YLaBa$_{3}$S$_{6}$ (R$\bar{3}$c, #167) was studied in r2SCAN+rVV10, where its heat of formation equals -2.50 eV atom⁻¹.

Within DD-r2SCANH with spin-orbit coupling, BaAg2SnS4 (I222) (on the r2SCAN structure) is found to have a calculated band gap of 1.80 eV. Measurements on it find a band gap of 1.77 eV (powder, UV-Vis-NIR diffuse reflectance).

Within vdW-DF2, AlGaInTe$_{4}$ (P$\bar{4}$, #81) (P-4 order with 67% unlike pairs) (remark: doubtful: it includes the strain energy of another functional's geometry) is found to have a heat of formation of -0.31 eV atom⁻¹.

TiLiCs$_{2}$Sb$_{2}$ (Ibam, #72) was studied in r2SCAN+rVV10, where its average volume per atom equals 34.5 Å3/atom.